Computed values

With PBEsol, we obtain for KLiTe (P4/nmm) (at a pressure of 1 GPa) a lowest optical phonon at the zone centre (negative if imaginary) of 69.32 cm⁻¹, a mean lattice thermal conductivity at 300 K of 3.053 W/(m K), a lattice thermal conductivity across the c axis at 300 K of 3.678 W/(m K), a lattice thermal conductivity along the c axis at 300 K of 1.801 W/(m K) and a mean lattice thermal conductivity at 300 K with a single isotope of each element of 3.205 W/(m K).

With MEAM (force field), we obtain for 2H-AlN (at a pressure of 4 GPa) a lowest optical phonon at the zone centre (negative if imaginary) of 195.7 cm⁻¹.

With PET-OMat-S (machine-learned potential), we obtain for a two-dimensional crystal of ordered Zr<sub>0.5</sub>Ti<sub>0.5</sub>Se<sub>2</sub> (biaxial strain ε<sub>∥</sub> = +1.6%) a lowest optical phonon at the zone centre (negative if imaginary) of -99.71 cm⁻¹.

With r2SCAN, we obtain for RhIrAgCu (P3m1) a lowest optical phonon at the zone centre (negative if imaginary) of 54.15 cm⁻¹.

Calculations on zincblende ZnTe (ε<sub>biax</sub> = +1.6% in the (001) plane) with PBEsol yield a lowest optical phonon at the zone centre (negative if imaginary) of 180.8 cm⁻¹.

Calculations on InAl2P2As (I-4m2) with PET-OMat-S+D3(BJ) (machine-learned potential) yield a lowest optical phonon at the zone centre (negative if imaginary) of 75.43 cm⁻¹, a mean lattice thermal conductivity at 300 K of 27.66 W/(m K), a lattice thermal conductivity across the c axis at 300 K of 31.68 W/(m K) and a mean lattice thermal conductivity at 300 K with a single isotope of each element of 27.73 W/(m K).

With r2SCAN, we obtain for NaAs<sub>3</sub> (R-3m) a lowest optical phonon at the zone centre (negative if imaginary) of -32.49 cm⁻¹.

With PBEsol, we obtain for Al2BP3 (I-4m2) a lowest optical phonon at the zone centre (negative if imaginary) of 117.8 cm⁻¹, a mean lattice thermal conductivity at 300 K of 44.57 W/(m K), a lattice thermal conductivity across the c axis at 300 K of 49.44 W/(m K) and a mean lattice thermal conductivity at 300 K with a single isotope of each element of 44.89 W/(m K).

Calculations on PbSnSTe (R3m) with MACE-MPA-0 (machine-learned potential) yield a lowest optical phonon at the zone centre (negative if imaginary) of 47.25 cm⁻¹.

Calculations on half-Heusler ScNiSb (F-43m) (-0.5% biaxial strain in the (111) plane) with PBEsol yield a lowest optical phonon at the zone centre (negative if imaginary) of 204.8 cm⁻¹, a mean lattice thermal conductivity at 300 K of 15.76 W/(m K), a lattice thermal conductivity across the c axis at 300 K of 15.86 W/(m K), a lattice thermal conductivity along the c axis at 300 K of 15.56 W/(m K) and a mean lattice thermal conductivity at 300 K with a single isotope of each element of 16.27 W/(m K). Experiment gives unstrained ScNiSb (F-43m) a thermal conductivity of 8.1 W/(m K) (295 K, measured total).

With MACE-MPA-0 (machine-learned potential), we obtain for YAlNAs (P3m1) a lowest optical phonon at the zone centre (negative if imaginary) of 99.95 cm⁻¹.

With PET-OMat-S (machine-learned potential), we obtain for LaMgBN (P4/nmm) a lowest optical phonon at the zone centre (negative if imaginary) of 85.76 cm⁻¹.

Calculations on ScSi2NbO8 (I-4m2) with MACE-MPA-0 (machine-learned potential) yield a lowest optical phonon at the zone centre (negative if imaginary) of 144.7 cm⁻¹.

Calculations on KNbO<sub>2</sub> (P6<sub>3</sub>/mmc) with LDA yield a lowest optical phonon at the zone centre (negative if imaginary) of 76.13 cm⁻¹.

With PBEsol, we obtain for cubic BAs (F-43m) (-0.75% [110] uniaxial strain) a lowest optical phonon at the zone centre (negative if imaginary) of 691.8 cm⁻¹, a mean lattice thermal conductivity at 300 K of 1181 W/(m K) and a mean lattice thermal conductivity at 300 K with a single isotope of each element of 1350 W/(m K). As measured, BAs (zincblende, F-43m) has a thermal conductivity of 1000 W/(m K) (single crystal, grown by CVT with NH4I).

Calculations on Ir<sub>2</sub>RhPt (I4/mmm) with r2SCAN yield a lowest optical phonon at the zone centre (negative if imaginary) of 130.0 cm⁻¹.